Task: estimate the PET-OMat-S (machine-learned potential) result for Al3P2Sb (I-4m2, no. 119).
Answer: mean lattice thermal conductivity at 300 K 24.89 W/(m K), lattice thermal conductivity across the c axis at 300 K 29.51 W/(m K) and mean lattice thermal conductivity at 300 K with a single isotope of each element 25.16 W/(m K)

Q: What does PET-OMAD-S (machine-learned potential) give for 3C-GaP (-0.8% (001) biaxial strain)?
A: The mean lattice thermal conductivity at 300 K is 102.1 W/(m K), the lattice thermal conductivity across the c axis at 300 K is 100.5 W/(m K), the lattice thermal conductivity along the c axis at 300 K is 105.4 W/(m K) and the mean lattice thermal conductivity at 300 K with a single isotope of each element is 114.2 W/(m K).
As measured, unstrained GaP (F-43m) has a thermal conductivity of 100 W/(m K) (300 K). As measured, unstrained GaP (zincblende, F-43m) has a thermal conductivity of 77 W/(m K) (298 K).

Q: What does PET-OMat-S (machine-learned potential) give for AlGaP2 (P-4m2, no. 115)?
A: The mean lattice thermal conductivity at 300 K is 42.81 W/(m K), the lattice thermal conductivity across the c axis at 300 K is 47.02 W/(m K), the lattice thermal conductivity along the c axis at 300 K is 34.41 W/(m K) and the mean lattice thermal conductivity at 300 K with a single isotope of each element is 43.97 W/(m K).

Task: estimate the PET-MAD-S 1.6 (machine-learned potential) result for KMgAs (P4/nmm, no. 129).
Answer: mean lattice thermal conductivity at 300 K 4.157 W/(m K), lattice thermal conductivity across the c axis at 300 K 5.392 W/(m K), lattice thermal conductivity along the c axis at 300 K 1.686 W/(m K) and mean lattice thermal conductivity at 300 K with a single isotope of each element 4.231 W/(m K)

Task: estimate the PET-OMat-S (machine-learned potential) result for sphalerite ZnSe (uniaxially strained by -0.8% along [001]).
Answer: mean lattice thermal conductivity at 300 K 15.75 W/(m K), lattice thermal conductivity across the c axis at 300 K 15.70 W/(m K), lattice thermal conductivity along the c axis at 300 K 15.86 W/(m K) and mean lattice thermal conductivity at 300 K with a single isotope of each element 16.57 W/(m K)
In the lab, unstrained ZnSe (F-43m) shows a thermal conductivity of 18 W/(m K) (300 K, CVD material) and a thermal conductivity of 18 W/(m K) (polycrystal, CVD).

Q: What does PET-MAD-S 1.6 (machine-learned potential) give for löllingite-type RuAs2?
A: The mean lattice thermal conductivity at 300 K is 32.30 W/(m K) and the mean lattice thermal conductivity at 300 K with a single isotope of each element is 35.48 W/(m K).
When it is measured, the thermal conductivity is 16 W/(m K) (polycrystal, 295 K, laser flash).

Task: estimate the PET-OMat-S (machine-learned potential) result for BN (F-43m) (-3% uniaxial strain along [110]).
Answer: mean lattice thermal conductivity at 300 K 850.1 W/(m K) and mean lattice thermal conductivity at 300 K with a single isotope of each element 1744 W/(m K)
When unstrained BN (zincblende, F-43m) is measured, the thermal conductivity is 7.6 W/(cm K) (298 K).

Task: estimate the PET-MAD-S 1.6 (machine-learned potential) result for Sr3CaS4 (Pm-3m, no. 221).
Answer: mean lattice thermal conductivity at 300 K 9.296 W/(m K) and mean lattice thermal conductivity at 300 K with a single isotope of each element 9.370 W/(m K)

Q: What does PET-OMat-S+D3(BJ) (machine-learned potential) give for NaNbS2 (P6_3/mmc, no. 194) (uniaxially strained by -1.5% along [0001])?
A: The mean lattice thermal conductivity at 300 K is 14.29 W/(m K), the lattice thermal conductivity across the c axis at 300 K is 17.54 W/(m K), the lattice thermal conductivity along the c axis at 300 K is 7.798 W/(m K) and the mean lattice thermal conductivity at 300 K with a single isotope of each element is 14.37 W/(m K).

Task: estimate the PET-OMat-S (machine-learned potential) result for AlBP2 (R3m, no. 160) (uniaxially strained by -1% along [11-20]).
Answer: mean lattice thermal conductivity at 300 K 60.97 W/(m K), lattice thermal conductivity across the c axis at 300 K 58.62 W/(m K), lattice thermal conductivity along the c axis at 300 K 65.65 W/(m K) and mean lattice thermal conductivity at 300 K with a single isotope of each element 61.75 W/(m K)

Q: What does PET-MAD-S 1.6 (machine-learned potential) give for ScInN2 (R3m) (at 10 GPa)?
A: The mean lattice thermal conductivity at 300 K is 59.61 W/(m K), the lattice thermal conductivity across the c axis at 300 K is 69.47 W/(m K), the lattice thermal conductivity along the c axis at 300 K is 39.87 W/(m K) and the mean lattice thermal conductivity at 300 K with a single isotope of each element is 59.88 W/(m K).

Task: estimate the PET-OMAD-S (machine-learned potential) result for Mg2HgSeTe2 (I-4m2) (remark: doubtful).
Answer: mean lattice thermal conductivity at 300 K 0.813 W/(m K), lattice thermal conductivity across the c axis at 300 K 1.036 W/(m K) and mean lattice thermal conductivity at 300 K with a single isotope of each element 0.821 W/(m K)

Q: What does DFT (PBEsol) give for zinc-blende ZnS (F-43m)?
A: The mean lattice thermal conductivity at 300 K is 40.55 W/(m K) and the mean lattice thermal conductivity at 300 K with a single isotope of each element is 47.35 W/(m K).
As measured, ZnS (F-43m) has a thermal conductivity of 27 W/(m K) (cubic, single crystal, undoped).

Task: estimate the PET-MAD-S 1.6 (machine-learned potential) result for MgZnS2 (P-4m2, no. 115).
Answer: mean lattice thermal conductivity at 300 K 21.78 W/(m K), lattice thermal conductivity across the c axis at 300 K 24.43 W/(m K), lattice thermal conductivity along the c axis at 300 K 16.50 W/(m K) and mean lattice thermal conductivity at 300 K with a single isotope of each element 23.07 W/(m K)

Task: estimate the PET-OMat-S (machine-learned potential) result for LiScS2 (R-3m, no. 166) (under 2 GPa).
Answer: mean lattice thermal conductivity at 300 K 5.372 W/(m K), lattice thermal conductivity across the c axis at 300 K 6.764 W/(m K), lattice thermal conductivity along the c axis at 300 K 2.589 W/(m K) and mean lattice thermal conductivity at 300 K with a single isotope of each element 5.397 W/(m K)

Task: estimate the PET-OMat-S (machine-learned potential) result for Sc2AlN3 (P-3m1, no. 164).
Answer: mean lattice thermal conductivity at 300 K 17.25 W/(m K), lattice thermal conductivity across the c axis at 300 K 17.22 W/(m K), lattice thermal conductivity along the c axis at 300 K 17.31 W/(m K) and mean lattice thermal conductivity at 300 K with a single isotope of each element 17.25 W/(m K)